Compound  Space group  Case  observed  Method  Remark  Average volume per atom [Å³ per atom]
monoclinic Pd₅C₃Bi  #15  -  -  r2SCAN meta-GGA  -  16
NiAs-type AuSn  -  +2% uniaxial strain along [1-100]  unstrained AuSn (P63/mmc): volume 22.35 Å³/atom (diffraction)  TM  -  22
MnCoIr2  P4/mmm  -  -  r2SCAN meta-GGA  -  13
rhombohedral Ba₂Pd₆AgB  #166  -  -  r2SCAN meta-GGA  -  20
tetragonal Ni₃CuZn₄  #139  -  -  r2SCAN meta-GGA  -  12
monoclinic NbV₃O₈  #10  -  -  HSE06 hybrid DFT  -  10
monoclinic CrCoFe₆Pt₂Ni₆  #8  -  -  DFT (PBEsol)  doubtful  11
Sc4RuAg3  P4/mmm  -  -  revTPSS  -  19
hexagonal MgZnO₂  #187  at 3 GPa  -  WC  -  11
monoclinic Sc₄Ga₂O  #11  -  -  r2SCAN meta-GGA  -  19
Ca3Pt2Au  Cmmm  -  -  r2SCAN meta-GGA  -  22
monoclinic Ta₅W  #10  -  -  DFT (PBEsol)  -  17
Pb0.486Ba0.514Te  Fm-3m  random alloy  -  r2SCAN+rVV10  -  39
IrZn3  P63/mmc  -  -  r2SCAN meta-GGA  -  14
B2CSe  I-42d  -  -  r2SCAN meta-GGA  -  10
FePt2Sb  I4/mmm  -  -  SevenNet-l3i5 (machine-learned potential)  -  16
rhombohedral Pd₃PtIn₄  #166  -  -  r2SCAN meta-GGA  -  18
monoclinic Al₃GaS₄I₄  #8  -  -  rVV10  -  30
monoclinic InGa₃PNAs₂  #6  2 + 2 superlattice  -  PET-OMat-S (machine-learned potential)  -  21
rhombohedral TiV₂C₂  #166  -  -  BEEF-vdW  -  11
rhombohedral BaSr₃In₅Ga₃Ge₁₅  #146  -  -  r2SCAN meta-GGA  -  25
cubic nickel beryllide  #221  -  -  r2SCAN meta-GGA  -  9
orthorhombic RuCu₃  #47  -  -  r2SCAN meta-GGA  -  12
Rb2LiSbBr6  Fm-3m  -  -  r2SCAN+rVV10  -  32